Computed values

formula; space group; case; observed; method; remark; result
C₂₁H₁₅FO₂S; P2₁; -; -; r2SCAN+rVV10 shifted to the HSE06 gap; -; "long-wavelength refractive index 1.90; high-frequency dielectric constant ε∞ 3.61; RI at 589 nm 1.99; long-wavelength birefringence 0.551; double refraction for 589 nm light 0.697; Abbe's number 11"
ScMn₂Al₅; I4/mmm; biaxial ε∥ = -0.8%, (001) plane; -; PBEsol+DMFT; -; "max. long-lived d moment (PM state) 2.545 μB; largest instantaneous d-shell magnetic moment 2.963 μB"
RbNa₂Cu₃As₂; R3̄m; -; -; r²SCAN; -; "modulus of rigidity (G) 19.2 GPa; elastic modulus 47.2 GPa; transverse contraction ratio 0.23; ρ_calc 4.54 g/cc; incompressibility K 27.2 GPa; universal anisotropy index A^U 2.0"
RbLiCuSe₂; I4̄m2; -; -; GGA-PBEsol; -; "density of states within about 0.2 eV of the Fermi energy 0.618 states/eV per atom; G_VRH 13.52 GPa; Hill-averaged Young's modulus 35.40 GPa; C11 52.10 GPa; C12 17.67 GPa; C13 27.58 GPa"
B2AsP; I-42d; electrons; -; r2SCAN + SOC; -; "(PF/τ)_max (300 K) 17 ×10¹⁰ W/(m K² s); (PF/τ)_max (600 K) 46 ×10¹⁰ W/(m K² s); (PF/τ)_max (900 K) 84 ×10¹⁰ W/(m K² s)"
amorphous Al₂HfO₅; -; electrons trapped by the film itself; -; HSE; "this method failed its lab check; a learned potential made the glass"; "standard deviation over sites of the 0/-1 transition level above the valence band edge 0.30 eV; standard deviation over sites of the -1/-2 transition level above the valence band edge 0.45 eV; standard deviation over sites of the 0/-2 transition level above the valence band edge 0.25 eV"
Ba8In2Sn; C2/m; -; -; r²SCAN; -; volume 46.9 Å^3/atom
Ag₂MgSnTe₄; I4̄2m; -; -; r2SCAN+rVV10 and r2SCAN; -; "maximum longitudinal piezoelectric coefficient e33* 0.11 C/m2; largest longitudinal piezoelectric charge coefficient 3.2 pC/N; maximum shear piezoelectric response d_shear 5.8 pC/N; hydrostatic piezoelectric strain coefficient (magnitude) 0.0 pC/N; piezoelectric voltage constant g33 maximized over crystal orientation 31.5 mV m/N; max. coupling kt² 0.2 %"
ordered W₀.₈Mo₀.₂N; P6̄m2; -; -; GGA-PBEsol; -; calculated band-gap energy 0.00 eV
Tl₃GaSb₄; I4̄3m; -; -; r2SCAN+rVV10; -; "ρ_calc 8.75 g/cc; ΔE vs. competing phases 222 meV/atom; energy of cohesion 2.51 eV atom⁻¹; DOS at the Fermi level 0.53 per eV per atom"
Ba₂AsI; R3̄m; -; -; r2SCAN+rVV10; -; "magnitude of the As quadrupole coupling constant 22.9 MHz; highest As NQR frequency 11.4 MHz; principal component of the electric field gradient at the iodine site -0.118 ×10²¹ V/m²; EFG asymmetry (I) 0.00; magnitude of the I quadrupole coupling constant 1.96 MHz; highest I NQR frequency 0.588 MHz"
Ba₈Cu₃Au; C2/m; -; -; GGA-PBEsol; -; "density of states within about 0.4 eV of the Fermi energy 0.922 states/eV per atom; ω_max(Γ) of the simulation cell 102.4 cm⁻¹; mixing energy relative to Ba₂Cu and Ba₂Au in the I4/mmm structure 0.441 meV/atom"
PdPt₂Zn; P4/mmm; -; -; r²SCAN; -; DOS at EF with SOC 0.93 per eV per atom
CaLa₂CoSn; P4/mmm; -; -; r²SCAN; -; "principal component of the electric field gradient at the calcium site -3.66 ×10²¹ V/m²; EFG asymmetry (Ca) 0.00; magnitude of the Ca quadrupole coupling constant 3.61 MHz; highest Ca NQR frequency 0.773 MHz; principal component of the electric field gradient at the lanthanum site 21.1 ×10²¹ V/m²; EFG asymmetry (La) 0.42"
fergusonite HoTaO₄; C2/c; oxygen self-interstitial (Oᵢ), Δμ at the growth limit of lowest defect ΔHf; -; r2SCAN with HSE06 band edges; -; "formation energy E_f of the defect with charge +2 for a Fermi level at the top of the valence band 1.29 eV; formation energy E_f of the defect with charge +1 for a Fermi level at the top of the valence band 1.82 eV; formation energy E_f of the defect with charge 0 for a Fermi level at the top of the valence band 2.69 eV; formation energy E_f of the defect with charge -1 for a Fermi level at the top of the valence band 5.59 eV; formation energy E_f of the defect with charge -2 for a Fermi level at the top of the valence band 8.24 eV"
TiIr₃(110) [Pm3̄m] deposited on magnesium heptaboride (001) [Imma]; -; -; -; r2SCAN+rVV10; -; "smallest cross-interface atomic separation 2.01 angstrom; interface dipole potential step ΔV 0.48 eV"
InNb3O9; P21; holes; -; r2SCAN + SOC; The holes are so heavy that they may hop rather than move in bands, which the calculation assumes; "(PF/τ)_max (300 K) 14 ×10¹⁰ W/(m K² s); (PF/τ)_max (600 K) 19 ×10¹⁰ W/(m K² s); (PF/τ)_max (900 K) 19 ×10¹⁰ W/(m K² s)"
ordered RbO₄I₀.₅Br₀.₅; I4̄m2; at a pressure of 2.5 GPa; -; r²SCAN; -; calculated band-gap energy 3.17 eV
PbSnSSe; R3m; +1.6% strain applied along the [11̄00] axis; -; r2SCAN+rVV10; -; volume 26.8 Å^3/atom
ordered Sb₂Se₁.₅S₁.₅; Pmc2₁; -; -; r2SCAN+rVV10; -; "electron density-of-states effective mass 1.1 m₀; effective DOS Nc (T = 300 K) 2.9e+19 cm⁻³; energy separation between the two lowest conduction bands 0.00 eV; effective mass (holes) 1.3 m₀; hole density-of-states effective mass 3.2 m₀; effective density of states at the valence band edge at 300 K 1.4e+20 cm⁻³"
Cu2YBiO6; R3; -; -; r2SCAN+rVV10; doubtful; calculated smallest direct gap 0.661 eV
Ag₄SiCO₆; Pm; -; -; GGA-PBEsol; -; "vt (polycrystal) 1.690 km s⁻¹; θD^el 246.1 K"
Ni6RhIr; P-6m2; -; -; r²SCAN; -; "number of 3d electrons per nickel atom in filled states 8.7; mean energy of the filled nickel 3d states measured from the Fermi level -2.38 eV; number of 4d electrons per rhodium atom in filled states 8.4; mean energy of the filled rhodium 4d states measured from the Fermi level -3.17 eV; number of 5d electrons per iridium atom in filled states 8.1; mean energy of the filled iridium 5d states measured from the Fermi level -3.58 eV"
Sc₂Mg₂N; R3̄m; -; -; vdW-DF-cx; -; "ρ_calc 2.74 g/cc; ΔE vs. competing phases 30 meV/atom; DOS at the Fermi level 0.96 per eV per atom"
Na₂CePrSe₄; P2/m; -; -; r2SCAN+rVV10; 4f levels left out; "energy above the hull (EAH) 0.0 meV/atom; ρ_calc 4.88 g/cc; total magnetization excluding the 4f moments of praseodymium 0.00 μB per formula unit"
NaY₂TiO₅Cl; P4/nmm; -; -; r2SCAN+rVV10; -; net magnetic moment μ 0.00 Bohr magnetons per atom
Ag₅Mn₂F₁₂; C2/m; -; -; r2SCAN+U; -; "energy above the hull (EAH) 50 meV/atom; ρ_calc 5.29 g/cc"
TmP₅; P2₁/m; -; -; r²SCAN; -; "minimum P–P interatomic distance 2.16 angstrom; Tm–P nearest-neighbor distance 2.89 angstrom"
W₂VS₅Te; Cm; -; -; MS1; -; net magnetic moment μ 0.09 Bohr magnetons per atom
Mg₆In₅Ga; C2/m; -; -; r²SCAN; -; "orbital-resolved DOS at EF for In 5s (eV⁻¹ per In atom) 0.10; orbital-resolved DOS at EF for In 5p (eV⁻¹ per In atom) 0.44; orbital-resolved DOS at EF for Ga 4s (eV⁻¹ per Ga atom) 0.095; orbital-resolved DOS at EF for Ga 4p (eV⁻¹ per Ga atom) 0.48"
1T-TaS₂; -; -1% strain applied along the [112̄0] axis; unstrained TaS2 (Fmm2): volume 35.06 Å³/atom (diffraction); rev-vdW-DF2; -; volume 19.0 Å^3/atom
amorphous silicon-antimony-tellurium-selenium (27 at.% Si, 28 at.% Sb, 10 at.% Te and 35 at.% Se); -; -; -; r2SCAN+rVV10; a learned potential made the glass; density d 4.42 g/cc